Calculated properties

Hf2MoO6 (P-1)
functional: r2SCAN+U
stiffness coefficient c24: -4.7 GPa
stiffness coefficient c25: -5.4 GPa
stiffness coefficient c26: -9.7 GPa
stiffness coefficient c34: 42.1 GPa
stiffness coefficient c35: 11.9 GPa
stiffness coefficient c36: 2.1 GPa

KNaTeO₃·3H₂O (P31c, no. 159), (112̄0) face, top layer H (out of OH), then O₂H (out of O₃H), H and O, from the bulk band edges
functional: r2SCAN
VBM depth below vacuum: 5.5 eV

Si(CN₂)₂ (Pn3̄m, no. 224), N vacancy
functional: r2SCAN with HSE06 band edges
remark: The perfect crystal gains by a distortion that a defect or a carrier set off in another calculation, so it is probably unstable at 0 K, and these numbers are for the undistorted form; From another starting structure this defect rearranged the whole cell, so a lower form exists, its energies are upper limits, and its levels may be wrong
0–0 transition energy for hole capture starting from charge state 0: 2.90 eV
structural relaxation energy after a defect of charge 0 captures a hole: 1.41 eV
average phonon energy for hole capture in charge state 0: 128 meV
lower-bound estimate of the Huang–Rhys parameter S for hole trapping in charge state 0: 11.0
classical energy barrier for hole capture by multiphonon emission at charge 0: 0.39 eV
PL peak position for radiative hole capture by the 0 charge state: 1.49 eV

h-MgO, negative charge carriers (e⁻)
functional: HSE06 + SOC
thermopower at 900 K for a doping level of 1e+18 cm⁻³: -511 μV K⁻¹
thermopower at 900 K for a doping level of 1e+19 cm⁻³: -315 μV K⁻¹
thermopower at 900 K for a doping level of 1e+20 cm⁻³: -138 μV K⁻¹

NbPd₂Pt₅ (I4/mmm, no. 139)
functional: r2SCAN
bulk elastic modulus: 237 GPa

Ni₆ZnGa₅ (Cmmm, no. 65)
functional: r2SCAN
density of states at the Fermi energy: 0.44 per eV per atom

ZrNbSi (I4/mmm, no. 139)
functional: r2SCAN
E_f: -0.8 eV per atom

Li₂Ba₂SbP (P6̄m2, no. 187)
functional: r2SCAN+rVV10
E(VB) − E(VB−1): 0.00 eV

Rb2PdC2 (P-3m1)
functional: r2SCAN
avg. Bader charge (Rb): 0.78 e
avg. Bader charge (Pd): -0.28 e
avg. Bader charge (C): -0.64 e

Sr₂SnO₄ (Cmce, no. 64)
functional: the RPA on the bulk modulus (on r2SCAN's orbitals)
random phase approximation (RPA) bulk modulus B: 126.8 GPa
measured: Sr2SnO4 (I4/mmm): bulk modulus 122 GPa (powder, synchrotron XRD in a diamond anvil cell)

NaLiCe₂S₄ (Imma, no. 74)
functional: r2SCAN
width of the fully spin-polarized energy window below the VBM: 2.15 eV
opposite-spin conduction band edge above the CBM: 0.21 eV

TlCd(NO₂)₃ (R3, no. 146), O vacancy, Wyckoff position 9b at (0.11, 0.38, 0.43)
functional: r2SCAN with HSE06 band edges
zero-phonon line for electron capture in charge state +1: 2.17 eV
Franck-Condon shift dFC for capture of an electron by a center of charge +1: 1.18 eV
classical energy barrier to non-radiative electron capture by the defect in charge state +1: 0.21 eV